First-principles data

Task: estimate the r2SCAN result for xenotime YPO4 (I41/amd).
Answer: average linear thermal expansion coefficient at 300 K 4.476 ppm/°C, in-plane (⊥ c) coefficient of linear thermal expansion at 300 K 4.308 ppm/°C, c-axis coefficient of thermal expansion (CTE) at 300 K 4.811 ppm/°C, mean Gruneisen parameter ⟨γ⟩ (300 K) 0.857, Cp (300 K) 98.94 J/(mol K) and entropy at 298.15 K 90.84 J/(mol K)
Measurements on YPO4 (I41/amd) find a linear thermal expansion coefficient of 5.4 10⁻⁶/K (xenotime, high-temperature XRD), a linear thermal expansion coefficient of 5.7 10⁻⁶/K (zircon, 298 to 1273 K, dilatometer), a linear thermal expansion coefficient of 6 10⁻⁶/K (zircon, along c, 293 to 1293 K, high-temperature XRD), a heat capacity of 99.24 J/(mol K) (298.15 K, experimental value quoted from Gavrichev et al. 2010) and a standard entropy of 93.84 J/(mol K) (298.15 K, experimental value quoted from Gavrichev et al. 2010).

Task: estimate the r2SCAN+rVV10 result for amorphous Al72Sr28 oxide (remark: a learned potential made the glass).
Answer: vibrational entropy at 300 K 2.07 k_B per atom and ZPE 80.6 meV per atom

Q: What does r2SCAN give for Hf<sub>2</sub>TiSe<sub>4</sub> (C2/m, No. 12)?
A: The E above hull is 24 meV per atom, the E<sub>coh</sub> is 5.32 eV per atom, the total DOS at the Fermi energy is 0.38 per eV per atom, the band-structure Sommerfeld coefficient γ<sub>band</sub> is 6.23 mJ/(mol K²), the D<sub>calc</sub> is 7.93 g/cc and the formation enthalpy with spin-orbit coupling is -1.385 eV per atom.

Q: What does PBEsol give for CaCdO<sub>2</sub> (R-3m, No. 166)?
A: The lowest ω<sub>opt</sub>(Γ) (< 0 if imaginary) is 129.6 cm^-1, the average linear thermal expansion coefficient at 300 K is 11.94 ppm/°C, the in-plane (⊥ c) coefficient of linear thermal expansion at 300 K is 10.90 ppm/°C, the c-axis coefficient of thermal expansion (CTE) at 300 K is 14.02 ppm/°C, the mean Gruneisen parameter ⟨γ⟩ (300 K) is 1.690 and the Cp (300 K) is 87.96 J/(mol K).

Task: estimate the r2SCAN result for Nb4AuSnC2 (P-6m2).
Answer: E above hull 3 meV per atom, E<sub>coh</sub> 6.43 eV per atom, total DOS at the Fermi energy 0.46 per eV per atom, band-structure Sommerfeld coefficient γ<sub>band</sub> 8.72 mJ/(mol K²), D<sub>calc</sub> 9.56 g/cc and formation enthalpy with spin-orbit coupling -0.483 eV per atom

Q: What does r2SCAN+rVV10 give for Ba<sub>4</sub>SnTeBr<sub>2</sub> (P2/m, No. 10)?
A: The E above hull is 51 meV per atom, the E<sub>coh</sub> is 3.96 eV per atom, the total DOS at the Fermi energy is 0.17 per eV per atom, the band-structure Sommerfeld coefficient γ<sub>band</sub> is 3.20 mJ/(mol K²), the D<sub>calc</sub> is 4.78 g/cc and the formation enthalpy with spin-orbit coupling is -1.730 eV per atom.

Q: What does r2SCAN give for LaPd<sub>3</sub>Ga<sub>2</sub> (P6/mmm, No. 191)?
A: The E above hull is 9 meV per atom, the E<sub>coh</sub> is 4.49 eV per atom, the total DOS at the Fermi energy is 0.46 per eV per atom, the band-structure Sommerfeld coefficient γ<sub>band</sub> is 6.48 mJ/(mol K²) and the D<sub>calc</sub> is 9.04 g/cc.

Q: What does PBEsol, harmonic give for BaCaBi<sub>3</sub> (Pnna, No. 52)?
A: The edge ratio ν<sub>high</sub>/ν<sub>low</sub> of the lowest-frequency vibrational band gap calculated with PBEsol (1 if no gap opens) is 1.22, the harmonic ZPVE at the GGA-PBEsol level is 14.6 meV per atom and the PBEsol vibrational entropy S<sub>vib</sub> at 298 K is 262.5 J/(mol K).

Q: What does PBEsol give for CuHf3N4 (Pm-3m)?
A: The lowest ω<sub>opt</sub>(Γ) (< 0 if imaginary) is 88.68 cm^-1, the average linear thermal expansion coefficient at 300 K is 7.462 ppm/°C, the mean Gruneisen parameter ⟨γ⟩ (300 K) is 2.017, the Cp (300 K) is 163.84 J/(mol K) and the entropy at 298.15 K is 187.84 J/(mol K).

Task: estimate the r2SCAN+rVV10 result for Cs<sub>2</sub>ScPaTe<sub>4</sub> (P2/m, No. 10).
Answer: E above hull 30 meV per atom, E<sub>coh</sub> 4.14 eV per atom, total DOS at the Fermi energy 0.33 per eV per atom, band-structure Sommerfeld coefficient γ<sub>band</sub> 6.24 mJ/(mol K²), D<sub>calc</sub> 5.84 g/cc and formation enthalpy with spin-orbit coupling -1.298 eV per atom

Q: What does r2SCAN give for Nb3Au2 (I4/mmm)?
A: The E above hull is 0.0 meV per atom, the E<sub>coh</sub> is 5.42 eV per atom, the total DOS at the Fermi energy is 0.68 per eV per atom, the band-structure Sommerfeld coefficient γ<sub>band</sub> is 8.05 mJ/(mol K²), the D<sub>calc</sub> is 12.63 g/cc and the formation enthalpy with spin-orbit coupling is -0.212 eV per atom.

Task: estimate the r2SCAN result for Mg2Rh5ZnSi2 (P4/mbm).
Answer: E above hull 24 meV per atom, E<sub>coh</sub> 4.88 eV per atom, total DOS at the Fermi energy 0.27 per eV per atom, band-structure Sommerfeld coefficient γ<sub>band</sub> 6.4 mJ/(mol K²) and D<sub>calc</sub> 7.86 g/cc

Task: estimate the r2SCAN result for LiCaGe (Pnma).
Answer: E above hull 70 meV per atom, E<sub>coh</sub> 3.04 eV per atom, total DOS at the Fermi energy 0.58 per eV per atom, band-structure Sommerfeld coefficient γ<sub>band</sub> 4.11 mJ/(mol K²) and D<sub>calc</sub> 3.08 g/cc

Q: What does PBEsol+DMFT give for KCrTeO<sub>6</sub> (P312, No. 149) (P = 5 GPa)?
A: The electronic specific-heat coefficient γ is 42.822 mJ/(mol K²).

Task: estimate the r2SCAN result for GdBi<sub>2</sub>O<sub>4</sub>Br (P4/mmm, No. 123).
Answer: Cv (T = 50 K) 53.6 J/(mol K), Cv (T = 100 K) 96.8 J/(mol K), Cv (T = 200 K) 148.8 J/(mol K), Cv (T = 298 K) 172.0 J/(mol K), Cv (T = 600 K) 192.0 J/(mol K) and Cv (T = 1000 K) 196.8 J/(mol K)

Q: What does PBEsol+DMFT give for CoAl<sub>5</sub> (I4/mcm, No. 140)?
A: The electronic specific-heat coefficient γ is 4.356 mJ/(mol K²).

Task: estimate the r2SCAN result for LaZn<sub>2</sub>Al<sub>2</sub> (P4/nmm, No. 129).
Answer: E above hull 24 meV per atom, E<sub>coh</sub> 3.29 eV per atom, total DOS at the Fermi energy 0.30 per eV per atom, band-structure Sommerfeld coefficient γ<sub>band</sub> 3.55 mJ/(mol K²) and D<sub>calc</sub> 5.40 g/cc

Task: estimate the PBEsol result for FeSi (Pm-3m).
Answer: average linear thermal expansion coefficient at 300 K 8.990 ppm/°C, mean Gruneisen parameter ⟨γ⟩ (300 K) 2.048, Cp (300 K) 42.88 J/(mol K) and entropy at 298.15 K 38.82 J/(mol K)
Measurements on FeSi (P213) find a linear thermal expansion coefficient of 12.7 10⁻⁶/K (293 to 1343 K), a heat capacity of 11.4 cal/(mol K) (298 K) and a standard entropy of 11 cal/(mol K) (298 K).

Task: estimate the r2SCAN result for ZnMnGa<sub>4</sub>S<sub>8</sub> (P-4, No. 81).
Answer: Cv (T = 50 K) 77 J/(mol K), Cv (T = 100 K) 171 J/(mol K), Cv (T = 200 K) 274 J/(mol K), Cv (T = 298 K) 311 J/(mol K), Cv (T = 600 K) 339 J/(mol K) and Cv (T = 1000 K) 346 J/(mol K)

Q: What does PBEsol+DMFT give for AlB2-type niobium diboride (NbB2)?
A: The electronic specific-heat coefficient γ is 2.616 mJ/(mol K²).
Experiment gives it a Sommerfeld coefficient of 2.22 mJ/(mol K²) (roughly, below 10 K, by relaxation calorimetry, on a polycrystal).

Task: estimate the r2SCAN result for Ta<sub>2</sub>NbCo<sub>9</sub> (R-3m, No. 166).
Answer: E above hull 28 meV per atom, E<sub>coh</sub> 5.47 eV per atom, total DOS at the Fermi energy 0.74 per eV per atom, band-structure Sommerfeld coefficient γ<sub>band</sub> 20.9 mJ/(mol K²), D<sub>calc</sub> 11.5 g/cc and formation enthalpy with spin-orbit coupling -0.067 eV per atom

Task: estimate the r2SCAN result for Y<sub>3</sub>Al<sub>2</sub> (P4<sub>2</sub>/mnm, No. 136).
Answer: vibrational entropy at 50 K 18.0 J/(mol K), vibrational entropy at 100 K 61.0 J/(mol K), vibrational entropy at 200 K 129.5 J/(mol K), vibrational entropy at 298 K 175.5 J/(mol K), vibrational entropy at 600 K 260.0 J/(mol K) and vibrational entropy at 1000 K 323.5 J/(mol K)

Q: What does r2SCAN+rVV10 give for La<sub>8</sub>PtP<sub>3</sub>Te<sub>4</sub> (R-3m, No. 166)?
A: The E above hull is 32 meV per atom, the E<sub>coh</sub> is 5.58 eV per atom, the total DOS at the Fermi energy is 0.43 per eV per atom, the band-structure Sommerfeld coefficient γ<sub>band</sub> is 16.3 mJ/(mol K²), the D<sub>calc</sub> is 6.46 g/cc and the formation enthalpy with spin-orbit coupling is -1.784 eV per atom.

Task: estimate the r2SCAN result for IrAsTe (P2<sub>1</sub>3, No. 198).
Answer: vibrational entropy at 50 K 6.3 J/(mol K), vibrational entropy at 100 K 27.6 J/(mol K), vibrational entropy at 200 K 66.3 J/(mol K), vibrational entropy at 298 K 93.6 J/(mol K), vibrational entropy at 600 K 144.0 J/(mol K) and vibrational entropy at 1000 K 181.8 J/(mol K)